2H-WSe2 (space group P63/mmc) was studied in r2SCAN+D3(BJ), where its formation energy from the elements equals -0.62 eV atom⁻¹. Measurements on WSe2 (P63/mmc) find a formation enthalpy of -190 kJ/mol, or -0.64 eV per atom (at 298 K). Within DFT-r2SCAN, Ba2LaPaO6 (space group P2_1/c) is found to have a root-mean-square displacement of Ba along one axis at 0 K of 0.039 angstrom, a root-mean-square displacement of La along one axis at 0 K of 0.033 angstrom, a root-mean-square displacement of Pa along one axis at 0 K of 0.026 angstrom and a root-mean-square displacement of O along one axis at 0 K of 0.067 angstrom. Pd2Ge3 (space group Pnma) was studied in DFT-r2SCAN, where its reflectivity (450 nm) equals 58 %, its reflectivity (550 nm) equals 59 %, its reflectivity (633 nm) equals 59 % and its reflectivity (650 nm) equals 58 %. Within DFT-PBEsol, wolframite-type iron(II) tungstate (+1.5% isotropic strain within the (001) plane) is found to have a R(589 nm) of 27.43 %, a 589 nm refractive index of 3.091, an imaginary part of the refractive index at 589 nm of 0.551, a 193 nm refractive index of 1.717 and an imaginary part of the refractive index at 193 nm of 1.383. Measurements on unstrained FeWO4 (ferberite, P2/c) find a refractive index of 2.4 (at 671 nm). Within vdW-DF, CuNi (space group P-6m2) (3:3 superlattice) is found to have a magnetization M of 0.25 μ_B/atom. Cs2PbO3 (space group Cmcm) was studied in DFT-r2SCAN, where its heat capacity per unit mass at constant volume and 298 K equals 0.256 kJ/(kg K). Within r2SCAN+rVV10, SrPd2(111) on top of monoclinic MoO2(10-1), coincidence cell 2 is found to have a work of interfacial separation of 1.75 J/m2, a smallest cross-interface atomic separation of 2.10 angstrom and a ΔΦ (SrPd2 relative to MoO2) of -1.95 eV. Within r2SCAN+rVV10, ordered PdBr2.5Cl0.5 (space group Amm2) is found to have a magnetisation μ0M of 0.11 T and a spin polarization at the Fermi level of 99 %.